Simulation summary

Compound & Space group & Case & Method & Remark & Result \\
\hline
C$_{18}$H$_{17}$ClFNOS & P2$_1$, #4 & - & r2SCAN+rVV10 & - & nearest neighbours (H–N) 1.01 Å; nearest neighbours (C–H) 1.08 Å; nearest neighbours (C–O) 1.22 Å; nearest neighbours (C–F) 1.34 Å; nearest neighbours (C–C) 1.38 Å; nearest neighbours (C–N) 1.39 Å \\
Cu$_5$Li$_2$Si$_4$O$_{14}$ & P$\bar{1}$, #2 & - & r2SCAN+U+rVV10 & - & calculated least direct gap 2.43 eV \\
NbLi$_2$O$_2$N & C2/c, #15 & - & r2SCAN+SOC & - & valence spin splitting 0.00 meV; valence spin splitting coefficient α 0.00 eV Å; conduction spin splitting 0.00 meV; conduction spin splitting coefficient α 0.00 eV Å \\
Mo$_5$WN$_6$ & R32, #155 & Sb dopant on a Mo site (site 1 of 3), 1 in 20 & DFT-r2SCAN & - & lattice constant a 4.970 Å; lattice constant c 17.36 Å; mean distance from the doped site to its 6 nearest neighbours 2.382 Å; change in volume per atom 2.193 % \\
C$_{18}$H$_{12}$CuS$_{12}$ & P$\bar{1}$, #2 & - & DFT-HSE06 & - & calculated least direct gap 0.32 eV \\
orthorhombic SnTi$_3$ & - & - & DFT-r2SCAN & metallic, and in good metals electrons carry most of the heat & electronic thermal conductivity by Wiedemann Franz at 300 K 8.2 W/(m K); longitudinal sound speed 5.56 km/s; transverse sound speed 2.95 km/s; mean sound speed 3.29 km/s; Debye temperature 374 K; minimum lattice thermal conductivity 0.93 W/(m K) \\
CaRh3SnGe & P-6m2 & - & DFT-r2SCAN & - & permittivity at 633 nm (ε1) -9.2; permittivity at 633 nm (ε2) 17 \\
Mn$_4$TaSc & P4/mmm, #123 & - & PET-OMat-S (machine-learned potential) & - & lowest optical phonon at the zone centre (negative if imaginary) 108.0 cm⁻¹ \\
Hf3ZrAu2 & P4mm & - & DFT-r2SCAN & - & states at Fermi level with spin-orbit coupling 0.33 per eV per atom \\
In$_2$Rb & Imma, #74 & - & DFT (LDA) & - & density of states within about 0.2 eV of the Fermi level 0.681 states/eV per atom \\
CaMgS2 & P4/mmm & - & PET-MAD-S 1.6 (machine-learned potential) & - & volume 21 Å³/atom \\
PuCa$_3$Cs$_4$Cl$_{12}$ & Im$\bar{3}$m, #229 & - & r2SCAN+U & - & volume 33 Å³/atom \\
A-type Y$_2$O$_3$ & - & - & DFT-r2SCAN & - & electron mass (in the ab plane) 0.77 m_e; electron mass (along c) 1.1 m_e \\
Pnma Ni$_2$Si(100) on a Fm$\bar{3}$m Cu(110) substrate, fit 2 & - & - & r2SCAN+rVV10 & - & work of separation 3.90 J/m²; shortest distance across 2.33 Å; contact potential -0.0270 eV \\
NpRh2Ge2 & I4/mmm & +3% uniaxial strain along [001] & DFT-PBEsol & - & density of states within about 0.2 eV of the Fermi level 1.745 states/eV per atom; spin polarisation near the Fermi level 73.46 %; largest spin moment on one atom 3.650 μB; energy relative to the unstrained cell 7.959 meV/atom; uniaxial stress, positive in tension 4.993 GPa \\
CoCaSi$_2$O$_6$ pyroxene(1 1 0) surface & - & terminated by O (out of SiO$_2$), with SiO (out of SiO$_2$) and O beneath & r2SCAN+U & - & moment within spheres of topmost atoms (Co) 2.54 μB \\
AlAs0.6875P0.3125/In0.3125Ga0.6875P on Al0.1875Ga0.8125As(001) & - & - & HSE06+SOC & - & electron barrier from the first layer into the second 0.272 eV; hole barrier from the first layer into the second -0.244 eV; calculated first layer's gap 1.925 eV; calculated second layer's gap 1.953 eV \\
Al$_3$Hf$_2$Si$_2$ & C2/m, #12 & - & DFT-r2SCAN & - & field gradient Vzz (Hf) -12.9 ×10²¹ V/m²; field gradient's asymmetry (Hf) 0.13; quadrupole coupling size (Hf) 1055 MHz; highest NQR line (Hf) 226 MHz; field gradient Vzz (Si) 0.89 ×10²¹ V/m²; field gradient's asymmetry (Si) 0.79 \\
Ag5Au6Zn & Cmmm & - & DFT-r2SCAN & - & nearest neighbours (Au–Zn) 2.83 Å; nearest neighbours (Ag–Au) 2.84 Å; nearest neighbours (Ag–Ag) 2.89 Å \\
AgCO$_3$ & R$\bar{3}$c, #167 & - & DFT-PBEsol & - & formation energy -0.9 eV/atom \\
graphite (C) & P6$_3$/mmc, #194 & dilute substitutional O & r2SCAN+rVV10 & - & heat of solution from its element 2.98 eV; heat of solution at saturation 5.05 eV; change of volume -0.3 Å³ per solute atom; strongest binding with a neighbouring vacancy 7.03 eV \\
RhTa$_2$Ti$_5$ & Fmm2, #42 & - & DFT-r2SCAN & - & mean Bader basin volume (Ti) 12.1 Å³; mean Bader basin volume (Ta) 23.7 Å³; mean Bader basin volume (Rh) 24.7 Å³ \\
Ni$_5$Li$_3$OF$_{11}$ & P1, #1 & - & r2SCAN+U & - & largest atomic moment 1.74 μB; magnetisation 0.11 T; lead of parallel spins over the best other order -13 meV per magnetic atom \\
VMg$_2$O$_4$ & I4$_1$/amd, #141 & neutral Mg vacancy defect, Mg-rich & r2SCAN+U & - & change of net moment -2 μB \\
FrK2PtO2 & Pnnm & - & DFT-r2SCAN & - & field gradient Vzz (O) -8.70 ×10²¹ V/m²; field gradient's asymmetry (O) 0.08; quadrupole coupling size (O) 5.38 MHz; highest NQR line (O) 1.61 MHz \\
C$_8$H$_5$CuN$_7$O$_2$ & P$\bar{1}$, #2 & - & r2SCAN+rVV10 & - & elastic constant (C11) 38.9 GPa; elastic constant (C12) 11.4 GPa; elastic constant (C13) 15.9 GPa; elastic constant (C22) 16.3 GPa; elastic constant (C23) 21.6 GPa; elastic constant (C33) 93.1 GPa \\
Mo$_3$Rb$_2$O$_{10}$ & C2/c, #15 & - & DFT-r2SCAN & - & static dielectric constant 8 \\
VFe8 & I4/mmm & - & DFT-PBEsol & doubtful & density of states within about 0.2 eV of the Fermi level 0.699 states/eV per atom; spin polarisation near the Fermi level 20.77 %; largest spin moment on one atom 2.177 μB \\
In$_3$PtCa$_2$ & P6$_3$/mmc, #194 & - & DFT-r2SCAN & - & unscreened plasma energy of free electrons 3.85 eV; least unscreened plasma energy over polarisations 3.67 eV; lowest plasmon 11.81 eV; plasmonic quality −ε1/ε2 at 633 nm 0.23; sunlight absorbed by an opaque piece 41 %; daylight through a 10 nm film 25 % \\
Cd$_2$HgSSe$_2$ & P3m1, #156 & - & DFT-HSE06 & - & calculated band gap 0.0 eV \\
SnCu$_3$Se$_3$S & Cm, #8 & - & DFT-r2SCAN & - & wavelength (dip in reflectance) 390 nm; reflectance (dip in reflectance) 19 % \\
U$_3$Ba$_4$LiO$_{12}$ & Im$\bar{3}$m, #229 & - & r2SCAN+U & One compound that might be among its lowest competing phases, Ba17U11O42 (from the Materials Project, space group P-1, with 70 atoms in its primitive cell), went uncalculated, so the energy above the hull may be too low & energy above hull 8 meV/atom \\